MoNiB in I4/mcm, random alloy by r²SCAN => mixing energy 130.7 meV atom⁻¹, regular solution parameter Ω 0.784 eV per shared site, mass per unit volume 8.70 g cm⁻³, volume expansion relative to Vegard's rule 2.9 %
SnTeS4 in P2/m, no. 10 by r²SCAN+rVV10 shifted to the HSE06 gap => n (λ = 589 nm, E at 24° to c) 3.68, 589 nm refractive index along an indicatrix axis inclined at 24° to a 3.94, refractive index for 589 nm light polarised parallel to the b-axis 4.88
Au3RhSc4 in Pmmm, no. 47 by r²SCAN => Sc 3d partial density of states at the Fermi level per eV per Sc atom 0.73, Rh 4d partial density of states at the Fermi level per eV per Rh atom 0.50, Au 5d partial density of states at the Fermi level per eV per Au atom 0.11
Rb2Tc3Se6 in C2/c by r²SCAN+rVV10 => d_NN(Se–Se) 2.43 angstrom, d_NN(Tc–Se) 2.48 angstrom, d_NN(Rb–Se) 3.30 angstrom
Mn13Y10C18 in I-43m, no. 217 by r²SCAN => formation energy per atom -0.35 eV atom⁻¹
ordered Zr0.25Ti0.75 in Cmcm, no. 63 by r²SCAN => interband part of Im ε(ω) at a photon energy of 0.5 eV 46, interband part of Im ε(ω) at a photon energy of 0.75 eV 56, interband part of Im ε(ω) at a photon energy of 1 eV 47, interband part of Im ε(ω) at a photon energy of 1.25 eV 41, interband part of Im ε(ω) at a photon energy of 1.5 eV 33, interband part of Im ε(ω) at a photon energy of 2 eV 32
VZrHfSe6 in P3m1, no. 156 by LDA => N(E) within ~0.2 eV of E_F 0.607 states/eV per atom, spin polarisation near the Fermi level 49.79 %, largest local magnetic moment (spin contribution) 1.674 μ_B
Pb2Si7C in R3m, no. 160 by PET-OMat-S (machine-learned potential) => cell volume per atom 21.9 Å^3/atom
ilmenite NbLiO3 by r²SCAN => lowest ω_opt(Γ) (< 0 if imaginary) 173.8 cm-1
Sn3CuRh4La2 in P-4m2, no. 115 by r²SCAN => lanthanum electric field gradient (V_zz) 3.08 ×10²¹ V/m², EFG asymmetry parameter η at the La site 1, size of the La NMR quadrupolar coupling C_Q 15.3 MHz, max. NQR freq. (La) 2.94 MHz, copper electric field gradient (V_zz) 0.08 ×10²¹ V/m², EFG asymmetry parameter η at the Cu site 0.00
VB2 in R-3m, no. 166, uniaxial strain ε = +1.6% along [0001] by r²SCAN => lowest ω_opt(Γ) (< 0 if imaginary) 274.3 cm-1
In5AgS8 in Pmma, no. 51, spin-restricted by r²SCAN => elastic shear modulus 23.9 GPa, Young's modulus 64.5 GPa
InAu4Sr2Ge3 in P-4m2, no. 115 by r²SCAN => N(E_F) with SOC 0.37 per eV per atom
BiIn2NiPd in P3m1, no. 156, biaxially strained by +1.5% in the (10-10) plane by PET-OMat-S (machine-learned potential) => E_strained − E_unstrained 2.394 meV atom⁻¹, average in-plane stress (σ_xx + σ_yy)/2 (tensile > 0) 1.206 GPa
Ti2Se3 in R-3c, +1% biaxial strain in the (0001) plane by PBEsol => N(E) within ~0.2 eV of E_F 0.789 states/eV per atom, E_strained − E_unstrained 1.390 meV atom⁻¹, average in-plane stress (σ_xx + σ_yy)/2 (tensile > 0) 1.180 GPa
Fe6SiB (210) surface in P21/m, no. 11 by r²SCAN => WF 4.34 eV
RePt2SSe5 in P3m1 by BEEF-vdW (remark: doubtful: it relaxed to a cell whose proportions differ from the given one's by over 8%) => formation energy per atom -0.19 eV atom⁻¹
LiCsP2O6 in Fdd2, no. 43 by r²SCAN shifted to the HSE06 gap => energy at which direct absorption first reaches 1 per micrometre 8.16 eV, calculated absorption onset relative to the band gap 0.88 eV, energy at which direct absorption first reaches 10 per micrometre 9.14 eV, direct contribution to the absorption coefficient at 589 nm 0.00 per μm, ideal solar cell efficiency η (thickness L = 0.5 μm, direct absorption) 0.0 %
ordered ZnSe0.8Te0.2 in R3m, no. 160 by Stillinger-Weber (force field) => lowest ω_opt(Γ) (< 0 if imaginary) 39.83 cm-1
type-I clathrate Na4Si23, neutral V_Si, Wyckoff position 16i (0.18, 0.18, 0.18), Si-rich limit by r²SCAN => formation energy before geometry optimization 2.12 eV
ordered Ga0.375Al0.625P in P3m1, no. 156 by r²SCAN => lowest ω_opt(Γ) (< 0 if imaginary) 44.11 cm-1, κ_l,avg (300 K) 47.66 W/m-K, phonon thermal conductivity perpendicular to the c-axis at 300 K 55.62 W/m-K, lattice thermal conductivity κ_L along c at 300 K 31.75 W/m-K, average κ_L at 300 K (isotopically pure) 48.53 W/m-K
Cs4MnSb2Br12 in R-3m by HSE06 => calculated energy gap including spin-orbit interaction 2.60 eV
ZrPbP2O8 in P-3m1, no. 164 by LDA => lowest ω_opt(Γ) (< 0 if imaginary) -71.88 cm-1
In4As3Te in I-42m, no. 121 by r²SCAN+rVV10 => D(E_F) 0.30 per eV per atom
CsNiCl3 in P63/mmc by r²SCAN+U+rVV10 => cell volume per atom 25.9 Å^3/atom; vs expt.: volume 25.93 Å³/atom (100 K, diffraction)
Zr2RuGe2 in P4/mbm, neutral Zr vacancy, 30-atom cell, from the pure elements by PBEsol => E_f 3.35 eV
BiCuPdS3 in P212121, (010) surface, ending in BiCuPdS3 over BiCuPdS3, pattern: 1 of 2 that end so by r²SCAN => surface LUMO depth below the bulk conduction band minimum 0.11 eV, isotropic part of the surface stress tensor (positive for tension) 1.2 N/m
MgBa2SeO6 in Fm-3m, no. 225 by r²SCAN => one-dimensional rms displacement of Ba atoms at 0 K 0.032 angstrom, one-dimensional rms displacement of Mg atoms at 0 K 0.055 angstrom, one-dimensional rms displacement of Se atoms at 0 K 0.031 angstrom, one-dimensional rms displacement of O atoms at 0 K 0.055 angstrom
CaPd2Cu in I4/mmm by r²SCAN => elastic shear modulus 31 GPa, Young's modulus 85 GPa
MoTiCN in Pmm2, no. 25 by PBEsol => lowest ω_opt(Γ) (< 0 if imaginary) 224.4 cm-1, electron-phonon coupling constant λ 0.660, electronic mean free path at T = 300 K 2.990 nm
AlInAg2Pd2Hf2 in P-4m2, no. 115 by r²SCAN => palladium electric field gradient (V_zz) 2.76 ×10²¹ V/m², EFG asymmetry parameter η at the Pd site 0.71, size of the Pd NMR quadrupolar coupling C_Q 44.1 MHz, max. NQR freq. (Pd) 12.2 MHz, silver electric field gradient (V_zz) -1.43 ×10²¹ V/m², EFG asymmetry parameter η at the Ag site 0.98
LuRh2(110)/Te(10-10) junction by r²SCAN+rVV10 (remark: this method failed a lab check: work of separation) => work of separation 2.52 J m⁻²